{"compound": "Ti2CSe", "space_group": "#194", "method": "r²SCAN", "average volume per atom [Å3/atom]": 13.4}
{"compound": "GeSeS", "space_group": "#43", "system": "disordered solid solution", "method": "r2SCAN+rVV10", "average volume per atom [Å3/atom]": 27.3}
{"compound": "CdAt2", "space_group": "#166", "method": "r2SCAN+rVV10", "average volume per atom [Å3/atom]": 38.7}
{"compound": "Ca2Ni3CuGa4", "space_group": "#115", "method": "r²SCAN", "average volume per atom [Å3/atom]": 16.7}
{"compound": "TiCoPtZn", "space_group": "#216", "method": "r²SCAN", "average volume per atom [Å3/atom]": 13.7}
{"compound": "HfTaGe", "space_group": "#139", "method": "r²SCAN", "average volume per atom [Å3/atom]": 18.2}
{"compound": "Mg5Pd2Ag", "space_group": "Pbam", "method": "r²SCAN", "average volume per atom [Å3/atom]": 17.6}
{"compound": "K4CuGe2O7", "space_group": "P-1", "method": "r²SCAN", "average volume per atom [Å3/atom]": 17.8}
{"compound": "K2W6Se3S3", "space_group": "#147", "method": "r2SCAN+rVV10", "average volume per atom [Å3/atom]": 21.8}
{"compound": "PdPt4Ag4", "space_group": "#139", "method": "MACE-MPA-0 (machine-learned potential)", "average volume per atom [Å3/atom]": 16.4}
{"compound": "FeSi-type RuGe", "system": "uniaxial strain ε = +1% along [110]", "method": "SevenNet-0 (machine-learned potential)", "average volume per atom [Å3/atom]": 14.7}
{"compound": "CsVN2", "space_group": "Fd-3m", "method": "OFR2", "average volume per atom [Å3/atom]": 17.9}
{"compound": "TaOsTe4", "space_group": "#31", "method": "r2SCAN+rVV10", "average volume per atom [Å3/atom]": 26.1}
{"compound": "NiRhO4", "space_group": "Cmmm", "method": "r2SCAN+U", "average volume per atom [Å3/atom]": 9.9}
{"compound": "SrTcO3", "space_group": "#74", "method": "r²SCAN", "average volume per atom [Å3/atom]": 12.4}
{"compound": "Sr2IrGa3", "space_group": "#194", "method": "r²SCAN", "average volume per atom [Å3/atom]": 21.2}
{"compound": "LuAg4Sc3S8", "space_group": "#160", "method": "r²SCAN", "average volume per atom [Å3/atom]": 21.3}
{"compound": "HfZrIr2Co2In2", "space_group": "#115", "system": "-0.8% (001) biaxial strain", "method": "GGA-PBEsol", "average volume per atom [Å3/atom]": 15.9}
{"compound": "DyRu2Ge2", "space_group": "#139", "method": "r²SCAN", "average volume per atom [Å3/atom]": 17.6}
{"compound": "CuSCN", "space_group": "Pbca", "method": "r2SCAN+D4", "average volume per atom [Å3/atom]": 15.8, "experiment": "volume = 16.53 Å³/atom (diffraction)"}
{"compound": "Ca2CoIrN2", "space_group": "#47", "method": "r²SCAN", "average volume per atom [Å3/atom]": 15.7}
{"compound": "Sr3GeO", "space_group": "#62", "system": "-0.75% (001) biaxial strain", "method": "r²SCAN", "average volume per atom [Å3/atom]": 25.6, "experiment": "unstrained Sr3GeO (Pnma): volume = 25.73 Å³/atom (diffraction)"}
{"compound": "Fe2IrO6", "space_group": "#136", "method": "r2SCAN+U", "average volume per atom [Å3/atom]": 10.5}
{"compound": "Sc2Zr2FeRuCo2", "space_group": "#107", "method": "r2SCAN+rVV10", "average volume per atom [Å3/atom]": 15.7}
{"compound": "Ba2PdAuAl6", "space_group": "#166", "method": "r²SCAN", "average volume per atom [Å3/atom]": 23.2}
{"compound": "MoCr7", "space_group": "#139", "system": "-1% (001) biaxial strain", "method": "HSE", "average volume per atom [Å3/atom]": 11.5}
{"compound": "CaMg2Ni9", "space_group": "R-3m", "method": "r²SCAN", "average volume per atom [Å3/atom]": 13.1}
{"compound": "HgMo2Te4", "space_group": "#164", "method": "HSEsol", "average volume per atom [Å3/atom]": 25.3}
{"compound": "AgAu", "space_group": "#221", "system": "(1,1) superlattice", "method": "EAM (force field)", "average volume per atom [Å3/atom]": 17.2}
{"compound": "Ti5VSn2O2", "space_group": "#38", "method": "r²SCAN", "average volume per atom [Å3/atom]": 14.7}
{"compound": "La6PSe2S3", "space_group": "#12", "method": "r2SCAN+rVV10", "average volume per atom [Å3/atom]": 26.6}
{"compound": "YSbTe4", "space_group": "Pccm", "method": "optB86b-vdW", "average volume per atom [Å3/atom]": 29.7}